[vdW-DF-cx] palmierite-type O8P2Sr3: isotropic modulus of rigidity = 50.8 GPa, aggregate Young's modulus = 129 GPa, ν_iso = 0.274, c11 = 158 GPa, c12 = 62.1 GPa, c13 = 54.3 GPa
[revPBE+D3] Au (Fm-3m): isotropic modulus of rigidity = 29.0 GPa, aggregate Young's modulus = 82.4 GPa, ν_iso = 0.420, c11 = 193 GPa, c12 = 161 GPa, c13 = 161 GPa; vs measured: shear modulus = 27 GPa (polycrystal, pure, annealed), Young's modulus = 79 GPa, Poisson's ratio = 0.42 (hard drawn), C11 = 186 GPa (fcc), C12 = 163 GPa (fcc, 298 K)